Calculated properties

compound & symmetry & case & functional & result & lab value \\
\hline
Ni$_{2}$Ge$_{2}$STe$_{3}$ & R3m & - & DFT (r2SCAN) & wavenumber of the lowest-lying optical phonon at the Brillouin zone centre (negative if imaginary) 15.94 cm⁻¹ & - \\
VPtGe & P2$_{1}$/m & - & hybrid DFT (HSE06) & wavenumber of the lowest-lying optical phonon at the Brillouin zone centre (negative if imaginary) 105.5 cm⁻¹ & - \\
KIF2 & P63/mmc & - & vdW-DF3-opt1 & wavenumber of the lowest-lying optical phonon at the Brillouin zone centre (negative if imaginary) -37.00 cm⁻¹ & - \\
IrWO5 & Amm2 & - & DFT-LDA & wavenumber of the lowest-lying optical phonon at the Brillouin zone centre (negative if imaginary) 80.27 cm⁻¹ & - \\
MgHgSn$_{2}$As$_{3}$P & P1 & - & PET-OMat-S (machine-learned potential) & wavenumber of the lowest-lying optical phonon at the Brillouin zone centre (negative if imaginary) 38.25 cm⁻¹ & - \\
NaScW$_{2}$O$_{8}$ & I-4 & - & DFT (r2SCAN) & wavenumber of the lowest-lying optical phonon at the Brillouin zone centre (negative if imaginary) 87.90 cm⁻¹ & - \\
D019 MoRh$_{3}$ & - & - & DFT (PBEsol) & wavenumber of the lowest-lying optical phonon at the Brillouin zone centre (negative if imaginary) 118.0 cm⁻¹ & - \\
TaAs & I4$_{1}$md & uniaxial [001] strain of +0.5% & AM05 & wavenumber of the lowest-lying optical phonon at the Brillouin zone centre (negative if imaginary) 125.7 cm⁻¹ & - \\
MgIr2Sn2 & P-3m1 & +1.5% biaxial strain in the (11-20) plane & hybrid DFT (HSE06) & wavenumber of the lowest-lying optical phonon at the Brillouin zone centre (negative if imaginary) 77.57 cm⁻¹ & - \\
BSe & R-3m & -0.8% (0001) biaxial strain & rev-vdW-DF2 & wavenumber of the lowest-lying optical phonon at the Brillouin zone centre (negative if imaginary) 126.8 cm⁻¹; isotropic average of the lattice thermal conductivity tensor at 300 K 73.50 W/m·K; κ$_{lat}$ ⊥ c at 300 K 108.8 W/m·K; Tr(κ$_{L}$)/3 at 300 K with zero isotopic mass variance 146.7 W/m·K & - \\
CdHgSTe & Pmm2 & +1.6% biaxial strain in (001), no Poisson relaxation & DFT (r2SCAN) & wavenumber of the lowest-lying optical phonon at the Brillouin zone centre (negative if imaginary) 10.80 cm⁻¹ & - \\
FeNi2Te4 & C2/m & - & CHGNet 0.3.0 (machine-learned potential) & wavenumber of the lowest-lying optical phonon at the Brillouin zone centre (negative if imaginary) 48.70 cm⁻¹ & - \\
Al$_{4}$As$_{3}$Bi & P-43m & constrained to the Ga$_{4}$As$_{3}$Bi lattice & DFT (r2SCAN) & wavenumber of the lowest-lying optical phonon at the Brillouin zone centre (negative if imaginary) 74.51 cm⁻¹ & - \\
Ta8Pd & I4/mmm & at 3 GPa & DFT (r2SCAN) & wavenumber of the lowest-lying optical phonon at the Brillouin zone centre (negative if imaginary) 92.31 cm⁻¹ & - \\
TaNbCo$_{4}$Al$_{6}$ & I4/mmm & +1% (100) biaxial strain & DFT (PBEsol) & wavenumber of the lowest-lying optical phonon at the Brillouin zone centre (negative if imaginary) 111.0 cm⁻¹ & - \\
gamma-InSe & R3m & P = 4 GPa & rev-vdW-DF2 & wavenumber of the lowest-lying optical phonon at the Brillouin zone centre (negative if imaginary) 40.69 cm⁻¹; isotropic average of the lattice thermal conductivity tensor at 300 K 6.161 W/m·K; κ$_{lat}$ ⊥ c at 300 K 7.080 W/m·K; c-axis κ$_{lat}$ at 300 K 4.322 W/m·K; Tr(κ$_{L}$)/3 at 300 K with zero isotopic mass variance 6.253 W/m·K & InSe (R3m) at ambient pressure: thermal conductivity = 8.5 W/(m K) (in the basal plane, 295 K, beam-offset time-domain thermoreflectance); InSe (γ, R3m) at ambient pressure: thermal conductivity = 10.42 W/(m K) (in the basal plane), thermal conductivity = 1.74 W/(m K) (along c) \\
Hf$_{4}$C$_{2}$SbTe & P-6m2 & - & DFT (PBEsol) & wavenumber of the lowest-lying optical phonon at the Brillouin zone centre (negative if imaginary) 64.54 cm⁻¹; ab-plane electron-phonon resistivity at 300 K 21.38 μΩ-cm; ρ$_{c}$ (phonon-limited, 300 K) 39.09 μΩ-cm; λ 0.458; electron mean free path at 300 K 8.300 nm & - \\
YRhPdIn & F-43m & - & DFT (r2SCAN) & wavenumber of the lowest-lying optical phonon at the Brillouin zone centre (negative if imaginary) 97.83 cm⁻¹ & - \\
WMo2S4Te2 & Cm & +2% uniaxial strain along [010], other dimensions held & rVV10 & wavenumber of the lowest-lying optical phonon at the Brillouin zone centre (negative if imaginary) 83.34 cm⁻¹ & - \\
Be4MgSe4Te & Imm2 & - & DFT (PBEsol) & wavenumber of the lowest-lying optical phonon at the Brillouin zone centre (negative if imaginary) 49.16 cm⁻¹ & - \\
delta-NbNi$_{3}$ & - & uniaxial [010] strain of +2% & DFT (r2SCAN) & wavenumber of the lowest-lying optical phonon at the Brillouin zone centre (negative if imaginary) 143.5 cm⁻¹ & - \\
La$_{2}$Ni$_{4}$AlSi$_{3}$ & P-4m2 & - & MACE-MPA-0 (machine-learned potential) & wavenumber of the lowest-lying optical phonon at the Brillouin zone centre (negative if imaginary) 80.99 cm⁻¹ & - \\
CuCNTe & R3m & - & DFT (r2SCAN) & wavenumber of the lowest-lying optical phonon at the Brillouin zone centre (negative if imaginary) 117.3 cm⁻¹ & - \\
BaInZn$_{2}$Ge & Imm2 & - & SevenNet-l3i5 (machine-learned potential) & wavenumber of the lowest-lying optical phonon at the Brillouin zone centre (negative if imaginary) 40.04 cm⁻¹ & - \\